Simulation summary

Q: What does r2SCAN+U give for monoclinic NaMnO2 (space group P21/c)?
A: The shear modulus is 54.1 GPa and the Young's modulus is 130 GPa.

Task: estimate the r²SCAN result for cubic CaLu3Au4 (space group Im-3m).
Answer: shear modulus 34 GPa and Young's modulus 92 GPa

Q: What does r²SCAN give for orthorhombic ScRhSi (space group Pnma)?
A: The shear modulus is 82 GPa and the Young's modulus is 210 GPa.

Q: What does r²SCAN give for hexagonal YNi2Al3 (space group P6/mmm)?
A: The shear modulus is 78 GPa and the Young's modulus is 194 GPa.

Q: What does r2SCAN+rVV10 give for tetragonal RbLi2I3 (space group P-4m2)?
A: The shear modulus is 7 GPa and the Young's modulus is 19 GPa.

Q: What does GGA-PBE give for orthorhombic SrRu4Rh2As4 (space group Amm2)?
A: The shear modulus is 84 GPa and the Young's modulus is 218 GPa.

Q: What does r²SCAN give for MoN (space group R-3m)?
A: The shear modulus is 181.1 GPa and the Young's modulus is 466 GPa.
In experiments on MoN (P63mc), the shear modulus is 190 GPa (ultrasonic sound velocities).

Task: estimate the r2SCAN+U result for cubic Cs2AgCrBr6 (space group Fm-3m).
Answer: shear modulus 12 GPa and Young's modulus 32 GPa